{"formula": "tetragonal Ba2In3Al5", "sg": "P-4m2", "xc": "r²SCAN", "E_hull [meV per atom]": 22, "cohesive energy of the solid [eV/atom]": 3.27, "Fermi-level density of states [per eV per atom]": 0.22, "unenhanced Sommerfeld coefficient γ [mJ/(mol K²)]": 5.2, "theoretical density [g/cm3]": 4.82}
{"formula": "CoPtNi", "sg": "P-6m2", "xc": "PBEsol+DMFT", "coefficient of the T-linear term in the electronic heat capacity [mJ/(mol K²)]": 55.86}
{"formula": "hexagonal Sc3RuAl3Sn2", "sg": "P-62m", "case": "(10-10) slab, film 6.0 angstroms in thickness", "xc": "PBEsol+DMFT", "coefficient of the T-linear term in the electronic heat capacity [mJ/(mol K²)]": 17.289}
{"formula": "tetragonal Nb4W5", "sg": "I4/mmm", "xc": "r²SCAN", "E_hull [meV per atom]": 19, "cohesive energy of the solid [eV/atom]": 7.33, "Fermi-level density of states [per eV per atom]": 0.52, "unenhanced Sommerfeld coefficient γ [mJ/(mol K²)]": 11.07, "theoretical density [g/cm3]": 14.28, "heat of formation with spin-orbit effects included [eV/atom]": -0.031}
{"formula": "hexagonal Ti2NSb", "sg": "P63/mmc", "xc": "PBEsol+DMFT", "coefficient of the T-linear term in the electronic heat capacity [mJ/(mol K²)]": 5.756}
{"formula": "orthorhombic Sn4As3Se", "sg": "Cmmm", "xc": "r2SCAN+rVV10", "E_hull [meV per atom]": 35, "cohesive energy of the solid [eV/atom]": 3.37, "Fermi-level density of states [per eV per atom]": 0.36, "unenhanced Sommerfeld coefficient γ [mJ/(mol K²)]": 6.80, "theoretical density [g/cm3]": 6.69, "heat of formation with spin-orbit effects included [eV/atom]": -0.149}
{"formula": "Mg5RhZn", "sg": "P4/mmm", "xc": "PBEsol+DMFT", "coefficient of the T-linear term in the electronic heat capacity [mJ/(mol K²)]": 7.119}
{"formula": "CePuN2", "sg": "R-3m", "xc": "r²SCAN", "E_hull [meV per atom]": 0.0, "cohesive energy of the solid [eV/atom]": 5.85, "Fermi-level density of states [per eV per atom]": 0.43, "unenhanced Sommerfeld coefficient γ [mJ/(mol K²)]": 4.08, "theoretical density [g/cm3]": 10.89, "heat of formation with spin-orbit effects included [eV/atom]": -1.657}
{"formula": "trigonal TaNb2S3Se3", "sg": "P3m1", "xc": "PBEsol+DMFT", "coefficient of the T-linear term in the electronic heat capacity [mJ/(mol K²)]": 15.156}
{"formula": "trigonal SrZnMnF6", "sg": "P312", "xc": "r2SCAN+U", "S_vib(50 K) [J/(mol K)]": 24.3, "S_vib(100 K) [J/(mol K)]": 76.5, "S_vib(200 K) [J/(mol K)]": 175.5, "S_vib(298 K) [J/(mol K)]": 250.2, "S_vib(600 K) [J/(mol K)]": 396.9, "S_vib(1000 K) [J/(mol K)]": 509.4}
{"formula": "KMnIrO6", "sg": "P312", "xc": "r²SCAN", "E_hull [meV per atom]": 75, "cohesive energy of the solid [eV/atom]": 4.44, "Fermi-level density of states [per eV per atom]": 0.23, "unenhanced Sommerfeld coefficient γ [mJ/(mol K²)]": 4.95, "theoretical density [g/cm3]": 4.84, "heat of formation with spin-orbit effects included [eV/atom]": -1.311}
{"formula": "MnP-type NiSi", "sg": "Pnma", "experimental value": "Sommerfeld coefficient = 1.73 mJ/(mol K²)", "xc": "PBEsol+DMFT", "coefficient of the T-linear term in the electronic heat capacity [mJ/(mol K²)]": 1.200}
{"formula": "hexagonal TaMoN2", "sg": "P-6m2", "xc": "PBEsol+DMFT", "coefficient of the T-linear term in the electronic heat capacity [mJ/(mol K²)]": 3.824}
{"formula": "orthorhombic Ti5TaCo6", "sg": "Cmmm", "xc": "r²SCAN", "E_hull [meV per atom]": 9, "cohesive energy of the solid [eV/atom]": 5.34, "Fermi-level density of states [per eV per atom]": 0.67, "unenhanced Sommerfeld coefficient γ [mJ/(mol K²)]": 19.1, "theoretical density [g/cm3]": 7.92, "heat of formation with spin-orbit effects included [eV/atom]": -0.367}
{"formula": "tetragonal RhPd2Pt3", "sg": "P4/mmm", "xc": "r²SCAN", "E_hull [meV per atom]": 1, "cohesive energy of the solid [eV/atom]": 5.15, "Fermi-level density of states [per eV per atom]": 1.41, "unenhanced Sommerfeld coefficient γ [mJ/(mol K²)]": 19.98, "theoretical density [g/cm3]": 16.68, "heat of formation with spin-orbit effects included [eV/atom]": -0.042}
{"formula": "monoclinic Co3ZnB2", "sg": "C2/m", "xc": "r²SCAN", "E_hull [meV per atom]": 43, "cohesive energy of the solid [eV/atom]": 4.84, "Fermi-level density of states [per eV per atom]": 0.33, "unenhanced Sommerfeld coefficient γ [mJ/(mol K²)]": 4.62, "theoretical density [g/cm3]": 8.02}
{"formula": "cubic Ta2MoFe", "sg": "Fm-3m", "case": "(110) slab, film 4.4 angstroms in thickness", "xc": "PBEsol+DMFT", "coefficient of the T-linear term in the electronic heat capacity [mJ/(mol K²)]": 12.008}
{"formula": "LaCu3Si", "sg": "I4mm", "xc": "r²SCAN", "E_hull [meV per atom]": 55, "cohesive energy of the solid [eV/atom]": 4.41, "Fermi-level density of states [per eV per atom]": 0.60, "unenhanced Sommerfeld coefficient γ [mJ/(mol K²)]": 7.10, "theoretical density [g/cm3]": 6.95}
{"formula": "monoclinic HfTi5C6", "sg": "C2/m", "xc": "r2SCAN+DMFT at 600 K with a fixed double counting", "proportion of states on the magnetic ions at the poorer edge of the DMFT band gap, defined as 0 if the gap is absent or set by a broad band [%]": 0.00, "electronic heat capacity coefficient by DMFT [mJ/(mol K²)]": 4}
{"formula": "orthorhombic NdGeSi", "sg": "Imma", "xc": "r²SCAN", "E_hull [meV per atom]": 56, "Fermi-level density of states [per eV per atom]": 0.35, "unenhanced Sommerfeld coefficient γ [mJ/(mol K²)]": 2.49, "theoretical density [g/cm3]": 6.21}
{"formula": "tetragonal Ni5Ga2Ge", "sg": "I4/mmm", "xc": "r²SCAN", "E_hull [meV per atom]": 67, "cohesive energy of the solid [eV/atom]": 4.37, "Fermi-level density of states [per eV per atom]": 0.42, "unenhanced Sommerfeld coefficient γ [mJ/(mol K²)]": 7.92, "theoretical density [g/cm3]": 9.12}
{"formula": "beta-AgGaO2", "xc": "r²SCAN", "S_vib(50 K) [J/(mol K)]": 18.4, "S_vib(100 K) [J/(mol K)]": 42.4, "S_vib(200 K) [J/(mol K)]": 81.6, "S_vib(298 K) [J/(mol K)]": 111.6, "S_vib(600 K) [J/(mol K)]": 173.2, "S_vib(1000 K) [J/(mol K)]": 222.0}
{"formula": "rhombohedral Rb3Au3Sb2", "sg": "R-3m", "xc": "r2SCAN+rVV10", "S_vib(50 K) [J/(mol K)]": 123.2, "S_vib(100 K) [J/(mol K)]": 232.0, "S_vib(200 K) [J/(mol K)]": 360.8, "S_vib(298 K) [J/(mol K)]": 438.4, "S_vib(600 K) [J/(mol K)]": 576.8, "S_vib(1000 K) [J/(mol K)]": 678.4}
{"formula": "VSeS", "sg": "R-3m", "case": "on the lattice of TaSeS", "xc": "PBEsol+DMFT", "coefficient of the T-linear term in the electronic heat capacity [mJ/(mol K²)]": 19.053}